Computed values

According to r²SCAN, lanthanum titanium sulfide (La2TiS5) [#62] (T = 300 K) has a lattice thermal conductivity (a) of 1.8 W/(m K), a lattice thermal conductivity (b) of 2.8 W/(m K) and a lattice thermal conductivity (c) of 1.9 W/(m K). According to r²SCAN, ZrNb3Sn2C2 [P3m1] has a mean Bader basin volume (Zr) of 13.9 Å³, a mean Bader basin volume (Nb) of 14.0 Å³, a mean Bader basin volume (Sn) of 25.1 Å³ and a mean Bader basin volume (C) of 12.3 Å³. At the r²SCAN level, scandium palladium phosphide (Sc3Pd4P4) [#71] shows a nearest neighbours (Pd–P) of 2.33 Å and a nearest neighbours (Sc–P) of 2.81 Å. At the r²SCAN level, Hf8Sn intermetallic [#139] shows a formation energy of -0.1 eV per atom. According to r²SCAN, Zn3InAlO6 [R3m] (at 600 K) has a median speed (heat carriers along the worst direction) of 2.6 km/s and a median lifetime (heat carriers along the worst direction) of 23 ps. According to r²SCAN, Hf4FeIr3 intermetallic [#139] has a net magnetic moment of 0.2 μB per atom. According to PET-OMAD-S+D3(BJ) (machine-learned potential), Be4MgS2Se3 [#160] has a formation energy of -1.0 eV per atom. At the r²SCAN+rVV10 level, rubidium neodymium sulfide (RbNdS2) [#166] (remark: 4f levels left out) shows an energy above hull of 0.0 meV/atom and a density of 4.20 g/cm³. At the r²SCAN level, LiAuF6 (lithium hexafluoroaurate) [#148] shows a mean Bader basin volume (Li) of 3.0 Å³, a mean Bader basin volume (Au) of 11.2 Å³ and a mean Bader basin volume (F) of 13.8 Å³. According to SG4, ordered Ba0.5Ca0.5As [#187] (+2% axial strain in the [1-100] direction) has a volume of 31 Å³ per atom. At the HSE06 level, Li on Sr's site in SrSnO3 [Imma] (remark: The perfect crystal gains by a distortion that a defect or a carrier set off in another calculation, so it is probably unstable at 0 K, and these numbers are for the undistorted form) shows a zero phonon line (electron capture at charge 0) of 2.80 eV, a relaxation energy (electron capture at charge 0) of 1.26 eV, a mean phonon energy (electron capture at charge 0) of 50 meV, a lower bound on the Huang Rhys factor (electron capture at charge 0) of 25.4, a classical barrier to nonradiative capture (electron capture at charge 0) of 0.47 eV and an emission peak if radiative (electron capture at charge 0) of 1.54 eV. According to r²SCAN+rVV10, cesium mercury neptunium sulfide (Cs2HgNp3S8) [#160] has a states at Fermi level with spin-orbit coupling of 0.18 per eV per atom. According to HSE06, interstitial Ga in Ga3AlO6 [P-1] (remark: further charges may be stable) has a transition level above valence band (+3/+2) of 3.63 eV, a transition level below conduction band (+3/+2) of 1.00 eV, a transition level above valence band (+2/+1) of 3.64 eV, a transition level below conduction band (+2/+1) of 0.99 eV, a transition level above valence band (+1/0) of 4.59 eV and a transition level below conduction band (+1/0) of 0.04 eV. At the r²SCAN+U level, lead vanadium oxide (PbV6O11) [#9] shows an electrons per atom (filled shells, Pb 6s) of 1.9, a band centre from the valence band top (filled shells, Pb 6s) of -7.23 eV, an electrons per atom (filled shells, Pb 6p) of 0.9, a band centre from the valence band top (filled shells, Pb 6p) of -5.03 eV, an electrons per atom (filled shells, V 3d) of 3.1 and a band centre from the valence band top (filled shells, V 3d) of -3.08 eV. According to r²SCAN, the (101) surface plane of HfO2 (hafnium oxide) [#62] has a surface energy of 0.9 J/m². At the r²SCAN level, AlCdIO6 [#163] shows a mean phonon frequency (Cd) of 120 cm-1, a mean phonon frequency (Al) of 422 cm-1, a mean phonon frequency (I) of 284 cm-1 and a mean phonon frequency (O) of 490 cm-1. At the r²SCAN+rVV10 level, AsNpTe [#11] shows a states at the Fermi level per eV per atom of its element (Np 6d) of 0.087, a states at the Fermi level per eV per atom of its element (Np 5f) of 0.34, a states at the Fermi level per eV per atom of its element (As 4s) of 0.015, a states at the Fermi level per eV per atom of its element (As 4p) of 0.16, a states at the Fermi level per eV per atom of its element (Te 5s) of 0.004 and a states at the Fermi level per eV per atom of its element (Te 5p) of 0.17. According to r²SCAN, hafnium zirconium carbide (Hf2ZrC3) [#164] has an absorption of a small sphere in water (400 to 700 nm) of 16 μm²/μm³ and an absorption of a small sphere in water (700 to 1350 nm) of 6.7 μm²/μm³. At the r²SCAN level, Ba2O5Sb2 [#14] shows a shear modulus of 27.3 GPa, a Young's modulus of 69.2 GPa, a Poisson ratio of 0.27, a density of 6.12 g/cm³, a hydrostatic bulk modulus of 41.2 GPa and a universal anisotropy index of 1.6. At the r²SCAN level, HfTiNb6 [Cmmm] shows a plasma frequency of 6.26 eV, a rms Fermi velocity of 4.28 ×10⁵ m/s, a resistivity times mean free path of 5.86 ×10⁻¹⁶ Ω m², a lowest plasma frequency of 5.60 eV, a highest plasma frequency of 7.16 eV and a resistivity times mean free path along best axis of 4.41 ×10⁻¹⁶ Ω m². At the r²SCAN level, Ge2HfO7Pb [#5] shows an electron mass (at 22° from c) of 1.0 m_e, an electron mass (along b) of 1.6 m_e and an electron mass (at 4° from [101]) of 4.6 m_e. At the r²SCAN level, Tl2TiGe3O9 [P63/m] shows a volume of 15 Å³ per atom. Experiment gives it a volume of 14.48 Å³/atom (diffraction). At the r²SCAN level, yttrium titanium phosphide (YTiP) [#62] shows a states at the Fermi level of 0.13 per eV per atom. According to r²SCAN+rVV10, CsLuUS5 [Cmcm] has a mean Bader basin volume (Cs) of 35.7 Å³, a mean Bader basin volume (Lu) of 13.6 Å³, a mean Bader basin volume (U) of 18.6 Å³ and a mean Bader basin volume (S) of 29.1 Å³.